Within LDA, CdHgSTe (space group P3m1) (+1.6% biaxial strain in the (0001) plane, other dimensions held) is found to have a calculated energy band gap of 0.00 eV.

Experimentally, CdGa2S4 (I-4) has a density of 4.03 g/cm³ (defect chalcopyrite). defect chalcopyrite CdGa2S4 (space group I-4) was studied in r²SCAN, where its mass per unit volume equals 3.95 g cm⁻³, its E_hull (compound itself excluded from the hull) equals -30 meV atom⁻¹ and its atomisation energy per atom equals 3.50 eV atom⁻¹.

As measured, TiNiSi (Pnma) has a = 6.139 Å (powder, Guinier X-ray diffraction, on the paper's own axes). orthorhombic TiNiSi was studied in PBEsol, where its a-axis lattice constant equals 6.092 Å, its unit cell dimension b equals 3.627 Å, its length of lattice vector c equals 6.952 Å, its mass per unit volume equals 5.822 g cm⁻³, its average nearest-neighbor distance equals 2.375 Å and its smallest interatomic separation equals 2.283 Å.

Within PBEsol, InScN2 (space group P-4m2) is found to have a frequency of the lowest Γ-point optical mode (negative values denote imaginary frequencies) of 159.6 1/cm, a direction-averaged optical dielectric constant of 6.874 and an isotropically averaged refractive index n(λ → ∞) of 2.622.